First-principles data

Al2Cu3Se6 (space group I-42d)
functional: r2SCAN meta-GGA
DOS(EF): 0.70 per eV per atom

Ti6Rb2O13 (space group C2/m), at T = 300 K
functional: r2SCAN meta-GGA
third-order anharmonic force in classically sampled thermal configurations as a percent of the harmonic force: 14
100 × τ_4ph⁻¹/τ_total⁻¹ for heat-carrying modes: 7
off-diagonal contribution to lattice thermal conductivity in percent: 16

PdIrLaP2 (space group P4/nmm)
functional: r2SCAN meta-GGA
formation energy per atom: -1.19 eV per atom

Mg16OS15 (space group I-43m)
functional: r²SCANh
mass per unit volume: 2.12 g/cm³
energy relative to competing phases: 64 meV per atom

SnNi2La2 (space group C2/c)
functional: r2SCAN meta-GGA
bare plasma frequency ωpl: 1.74 eV
rms Fermi velocity ⟨v_F²⟩^(1/2): 2.11 ×10⁵ m/s
resistivity–mean free path product (ρλ): 37.1 ×10⁻¹⁶ Ω m²
lowest free-carrier plasma energy: 1.38 eV
maximum plasma energy ħω_p: 2.00 eV
ρλ product along the best axis: 29.6 ×10⁻¹⁶ Ω m²

chalcopyrite ZnGeAs2
functional: r2SCAN meta-GGA
V/N: 22.5 Å^3/atom
experiment: volume = 22.40 Å³/atom (diffraction)

NiWP2 (space group P6_3/mmc)
functional: r2SCAN meta-GGA
bulk modulus: 205 GPa

pyrite-type ZnO2, (001) biaxial strain, ε = -1.5%
functional: DFT (PBEsol)
lowest ω_opt(Γ) (< 0 if imaginary): 120.6 cm⁻¹
ε∞ (isotropic average): 4.229
isotropically averaged refractive index n(λ → ∞): 2.057

Ga6MnTb2 (space group Fm-3m)
functional: r2SCAN meta-GGA
V/N: 18.4 Å^3/atom

AuAg3Ca4 (space group P4/mmm)
functional: r2SCAN meta-GGA
mean Bader charge on calcium atoms: 1.35 e
mean Bader charge on silver atoms: -1.29 e
mean Bader charge on gold atoms: -1.52 e

Ru3CoY2P4 (space group C222), (001) biaxial strain, ε = +1%
functional: DFT (PBEsol)
lowest ω_opt(Γ) (< 0 if imaginary): 101.3 cm⁻¹

MnSn3Te4 (space group Cmmm)
functional: r²SCAN+rVV10
minimum manganese–tellurium bond distance d_min: 2.96 Å
minimum tin–tellurium bond distance d_min: 3.10 Å

rutile SnO2 (space group P42/mnm), interstitial H
functional: HSE06 hybrid DFT
(0/1+) CTL below the CBM: 0.03 eV

BiAlO3 (space group Pmc21)
functional: r2SCAN meta-GGA
mean force-constant self-term for Bi: 206 N/m
mean force-constant self-term for Al: 312 N/m
mean force-constant self-term for O: 210 N/m

AlTaO4 (space group Pbcn)
functional: GW (G₀W₀@r²SCAN)
calculated minimum direct band gap: 5.64 eV
spectral weight of the quasiparticle peak at the VBM: 0.77
quasiparticle renormalization factor Z at the CBM: 0.81
calculated Eg^SOC: 5.48 eV
calculated min. direct gap (incl. SOC): 5.61 eV

C7H2ClF3O2 (space group P2_1/c)
functional: HSE06 hybrid DFT
calculated energy band gap: 3.94 eV

CdGa4Sb4Se (space group R3m), at 600 K
functional: r²SCAN+rVV10
phononic part of the thermal conductivity for heat flow along the crystallographic a axis: 5.3 W/m-K
κph ∥ b: 5.3 W/m-K
LTC along the c-axis: 3.3 W/m-K

Sn6Ir4Mg (space group I-42m)
functional: r2SCAN meta-GGA
interband part of Im ε(ω) at a photon energy of 0.5 eV: 20
interband part of Im ε(ω) at a photon energy of 0.75 eV: 10
interband part of Im ε(ω) at a photon energy of 1 eV: 16
interband part of Im ε(ω) at a photon energy of 1.25 eV: 13
interband part of Im ε(ω) at a photon energy of 1.5 eV: 10
interband part of Im ε(ω) at a photon energy of 2 eV: 11

GaInCa (space group C2/m)
functional: r2SCAN meta-GGA
principal EFG component Vzz at the Ca site: 0.59 ×10²¹ V/m²
(Vxx − Vyy)/Vzz at the Ca site: 0.08
modulus of the calcium nuclear quadrupole coupling e²Qq/h: 0.579 MHz
highest Ca NQR frequency: 0.124 MHz
principal EFG component Vzz at the In site: 6.03 ×10²¹ V/m²
(Vxx − Vyy)/Vzz at the In site: 0.67

Ia-3 Lu2O3(110) on P42/nmc ZrO2(100)
functional: r²SCAN+rVV10
work of separation per unit area: 3.24 J/m2
closest atomic contact across the interface: 2.08 Å
dipole-induced potential shift at the interface: -0.74 eV

HfCu2Al (space group P63/mmc), on the lattice of TiCu2Al
functional: HISS
density of states within about 0.2 eV of the Fermi energy: 0.189 states/eV per atom

P63/mcm Zr5Ge3(10-10) on P-3m1 Cs2PtC2(10-10)
functional: r²SCAN+rVV10 with HSE06 band edges
remark: this method failed a lab check: a barrier's change between two metals on one substrate
Schottky barrier to the conduction band: 1.48 eV
Schottky barrier to the valence band: 0.04 eV

Al2Zn5S8 (space group I-4m2)
functional: r2SCAN meta-GGA
electron effective mass for density of states calculations: 0.24 m₀
NC (300 K): 3e+18 cm^-3
splitting between the lowest and second-lowest conduction bands: 0.30 eV
mh*: 1.6 m₀
mh* (DOS): 2.9 m₀
VB effective density of states at room temperature: 1.2e+20 cm^-3

Sc5S7 (space group C2/m)
functional: r2SCAN meta-GGA
mean Bader charge on scandium atoms: 1.84 e
mean Bader charge on sulfur atoms: -1.31 e

Ni2LaGeP (space group I4mm)
functional: r2SCAN meta-GGA
bulk modulus: 118 GPa

ZnYSi (space group P-6m2)
functional: r2SCAN meta-GGA
minimum zinc–silicon bond distance d_min: 2.36 Å
minimum yttrium–silicon bond distance d_min: 3.11 Å

MnY2O2Se2 (space group Cmc2_1)
functional: r2SCAN meta-GGA
electron effective mass along a: 2.4 m₀
effective electron mass in the b direction: 2.9 m₀
electron effective mass along c: 38 m₀

Mo4W3Nb2 (space group P-3m1)
functional: HSE06 hybrid DFT
lowest ω_opt(Γ) (< 0 if imaginary): 122.4 cm⁻¹

NiGaLa2O6 (space group R-3)
functional: HISS
remark: doubtful: the run may have ended in a false, metastable or unconverged electronic or spin state
density of states within about 0.2 eV of the Fermi energy: 0.130 states/eV per atom
spin polarization near the Fermi level: 100 %

AlLa2Si3 (space group Imm2)
functional: r2SCAN meta-GGA
remark: metallic, and in good metals electrons carry most of the heat
Pugh ratio (K/G): 1.60
P-wave velocity VP: 5.53 km s⁻¹
speed of sound (transverse waves): 3.23 km s⁻¹
average speed of sound: 3.58 km s⁻¹
Debye characteristic temperature: 378 K
glass limit of κ_lat: 0.84 W/m-K

Hg2As3P (space group Pc)
functional: r2SCAN meta-GGA
formation energy per atom: 0.04 eV per atom

(010) SnK2Cl6 surface (space group P2_1/c), Cl termination above Cl
functional: r²SCAN+rVV10
E_surf: 0.20 J/m2